DFT results

| formula | space group | case | theory | E_g (G0W0/r2SCAN) [eV] | minimum direct quasiparticle gap within a single spin channel (G_0W_0, r²SCAN starting point) [eV] | splitting between majority- and minority-spin conduction band minima in r²SCAN-based G0W0 [eV] | VBM spin splitting from G0W0 with an r2SCAN starting point [eV] | observed |
|---|---|---|---|---|---|---|---|---|
| CaMnO3 | Pnma | start: r²SCAN | G0W0@r²SCAN | 2.26 | 2.28 | 0.00 | 0.00 | band gap = 1.55 eV (onset of optical conductivity) |